compound	symmetry	case	method	remark	result	experimental value
Fe5 O3 Zr1	P31m, No. 157	with the lattice vectors of ZrTi₅O₃	DFT (PBEsol)	-	wavenumber of the lowest-lying optical phonon at the Brillouin zone centre (negative if imaginary) 78.96 1/cm	-
stannous selenide	Pnma, No. 62	-	HSE06+D3	-	computed band gap 0.20 eV	band gap 0.9 eV (orthorhombic GeS type)
Al1 Cl12 Cs4 Sb1	P4/mmm, No. 123	-	r²SCAN+rVV10 shifted to the HSE06 gap	-	refractive index in the long-wavelength limit 1.77; ε∞ 3.13; index of refraction n for 589 nm light 1.91; birefringence in the long-wavelength limit 0.016; birefringence at a wavelength of 589 nm 0.002; direct absorption onset at α = 1 μm⁻¹ 2.11 eV	-
BaS2O6	Pa-3	-	HSE06 hybrid DFT	-	maximum phonon frequency ω_max at Γ (HSE06, no NAC) 1292 1/cm	-
N2 S2 Sr5	C2/m, No. 12	-	r²SCAN+rVV10	-	elastic constant C46 5.3 GPa	-
Pd3 Sn4 Y2 Zn1	P-4m2, No. 115	-	r2SCAN meta-GGA	-	Vzz(Y) 4.52 ×10²¹ V/m²; EFG asymmetry parameter η at the Y site 0.05; Vzz(Zn) -1.45 ×10²¹ V/m²; EFG asymmetry parameter η at the Zn site 0.00; Zn quadrupolar coupling constant CQ (absolute value) 4.29 MHz; highest Zn NQR frequency 1.29 MHz	-
Ag1 As1 Sn1 Te3	P2₁/m, No. 11	-	r²SCAN with spin–orbit coupling	The undoped crystal's own electrons and holes change the coefficient by 10 μV/K or more up to 10¹⁹ per cm³ at 600 K and up to 10²⁰ at 900 K, and the second set's often at heavier doping and lower temperature too. Those values, of which some even have their sign reversed, hang on the gap, and on giving electrons and holes the same relaxation time. r2SCAN usually makes a gap too narrow. HSE06 gives these bands a gap of 0.54 eV	undoped Seebeck coefficient α at room temperature (scattering rate ∝ DOS) -66 μV K⁻¹; undoped Seebeck coefficient α at 600 K (scattering rate ∝ DOS) -149 μV K⁻¹; undoped Seebeck coefficient α at 900 K (scattering rate ∝ DOS) -135 μV K⁻¹	-
ZrSiO glass (atomic ratio Zr:Si:O = 16.7:16.7:66.7)	-	Ge dopant on a Si site, site average	HSE06 hybrid DFT	this method missed its lab check; a learned potential made the glass	vertical transition level (-1 → 0) relative to the valence band maximum 1.97 eV; vertical charge transition level below the CBM, charge -1 to 0 3.60 eV; vertical transition level (-2 → -1) relative to the valence band maximum 1.72 eV; vertical charge transition level below the CBM, charge -2 to -1 3.85 eV	-
Hf2CCl2	P-3m1	-	r²SCAN+D4	-	volume 18.0 Å3/atom	-
As1 Ga3 N2	P3m1, No. 156	-	r2SCAN meta-GGA	-	electronic density of states near the Fermi level (within about 0.2 eV) 0.085 states/eV per atom	-
Ge2 Na2 Se6 Zn1	I4/mcm, No. 140	-	RPBE	-	lattice parameter a 8.236 angstrom; unit cell dimension c 19.384 angstrom	a = 7.757, c = 18.734 Å (293 K, diffraction)
TlInSeCl6	I-4	-2.4% uniaxial strain along [001]	DFT (PBEsol)	without LO-TO splitting	highest-frequency Γ mode without LO–TO splitting 292 1/cm	-
amorphous Hf80Si20 oxynitride with 48% N	-	-	r²SCAN with HSE06's shift	a learned potential made the glass	computed Tauc optical gap 3.475 eV; real part of the refractive index at 633 nm 2.341	-
Mg1 S7 Y4	Cm, No. 8	-	r²SCAN+rVV10	-	rigidity modulus 40 GPa; Young's modulus 103 GPa	-
MgMn4O8	Imm2	-	r²SCAN+U	-	Mn 3d orbital occupancy per atom 4.8; occupied Mn 3d band center relative to the valence band maximum -4.51 eV; O 2p orbital occupancy per atom 5.0; occupied O 2p band center relative to the valence band maximum -4.00 eV	-
ScZr2Zn	Immm	-	r2SCAN meta-GGA	-	interband part of Im ε(ω) at a photon energy of 3 eV 16; interband part of Im ε(ω) at a photon energy of 5 eV 5.5	-
Ba1 Co1 O8 S2	P-1, No. 2	-	r²SCAN+U	-	Ba-projected ⟨ωph⟩ 89 1/cm; Co-projected ⟨ωph⟩ 200 1/cm; S-projected ⟨ωph⟩ 687 1/cm; O-projected ⟨ωph⟩ 506 1/cm	-
Al2 C1	P6₃/mmc, No. 194	-	DFT (PBEsol)	-	wavenumber of the lowest-lying optical phonon at the Brillouin zone centre (negative if imaginary) 73.27 1/cm	-
Ca3 Ni6 Sn5	Immm, No. 71	-	r2SCAN meta-GGA	-	elastic constant C11 175 GPa; elastic constant C12 60.9 GPa; elastic constant C13 67.4 GPa; elastic constant C22 90.2 GPa; elastic constant C23 56.7 GPa; elastic constant C33 133 GPa	-
In1 La2 Si1	P4/mmm, No. 123	-	r2SCAN meta-GGA	-	ab-plane ρ × λ 17.69 10⁻¹⁶ Ω m²; (ρλ)_c 19.84 10⁻¹⁶ Ω m²	-
O5 Sc1 Ti2	Cc, No. 9	-	r²SCAN+U and HSE06	-	elastic constant C46 3.0 GPa	-
Ca2 Fe1 Ge4 Ir3	P-4m2, No. 115	-	r2SCAN meta-GGA	-	computed band gap 0.00 eV	-
Cu1 Ge1 Ir1 S4	Imma, No. 74	-	r2SCAN meta-GGA	-	static εr 14.5	-
brookite titanium(IV) oxide	Pbca, No. 61	S dopant on an O site, 8c lattice site at (0.18, 0.51, 0.35) in reduced coordinates	r²SCAN with HSE06 band edges	further charges may be stable	(4+/0) thermodynamic transition level above the valence band edge 2.35 eV; (4+/0) thermodynamic transition level below the conduction band edge 1.52 eV	-
P63/mmc Ru(0001) on Fm-3m ZrO2(111)	-	-	r²SCAN+rVV10	-	shortest interfacial contact distance 2.17 angstrom; dipole potential step across the interface 0.82 eV	-
Au1 C2 Cr4 Ga1(11-20) slab	P-6m2, No. 187	4.3 Å slab	r2SCAN meta-GGA	-	net magnetization 0.90 μ_B/atom	-
K1 O7 Sc1 Si2 Sr1	P2₁/c, No. 14	-	r2SCAN meta-GGA	-	elastic constant C11 207 GPa; elastic constant C12 64.1 GPa; elastic constant C13 53.0 GPa; elastic constant C22 187 GPa; elastic constant C23 41.8 GPa; elastic constant C33 182 GPa	-
Al1 Cu1 Hg2 Te4	Pmn2₁, No. 31	-	PBEsol0	-	computed band gap 1.51 eV	-
C1 Cl8 Si3	P-1, No. 2	-	r²SCAN+rVV10	-	energy above hull (E_hull) 59 meV per atom; E_coh per atom 3.97 eV atom⁻¹; mass density 2.18 g/cm^3	-
La3 N2 Sb1	P2₁/m, No. 11	-	r2SCAN meta-GGA	-	rigidity modulus 19 GPa; Young's modulus 49 GPa	-
O12 Ta1 Y6	R-3, No. 148	-	r²SCAN shifted to the HSE06 gap	-	computed absorption threshold measured from the band-gap energy 0.04 eV; direct absorption onset at α = 10 μm⁻¹ 1.82 eV; ideal PCE at 0.5 μm absorber thickness (direct transitions only) 27.6 %	-
Tm6Ni2Sn	Immm	wavelength: 633, thickness: 10	PBEsol, from the optical spectrum	-	intraband plasma energy ħω_p 1.72 eV	-